Laboratory data

When Cr (P63/mmc, 2 atoms per cell, diffraction) is measured, the cell volume is 28.13 Å³, or 14.07 Å³ per atom.

When HoRh (CsCl type, Pm-3m, Z = 1, 298 K) is measured, the cell volume is 38.51 Å³, or 19.26 Å³ per atom.

Researchers measured YbPO4 (zircon, I41/amd, Z = 4) and found that its cell volume is 278.5 Å³, or 11.60 Å³ per atom.

Researchers measured CeIrSi3 (I4mm, 10 atoms per cell, polycrystal, 295 K, powder X-ray diffraction) and found that its cell volume is 175 Å³, or 17.50 Å³ per atom.

When Nd3Ni13B2 (hexagonal, P6/mmm, 18 atoms per cell, X-ray diffraction) is measured, the cell volume is 236.6 Å³, or 13.14 Å³ per atom.

When Bi2Rh (P21/c, Z = 4, diffraction) is measured, the cell volume is 289.7 Å³, or 24.14 Å³ per atom.

When Hg3Se2F2 (I213, 28 atoms per cell) is measured, the cell volume is 590 Å³, or 21.07 Å³ per atom.

When K3Co(NO2)6 (J2_1 or related, Fm-3, Z = 4) is measured, the cell volume is 1141 Å³, or 12.97 Å³ per atom.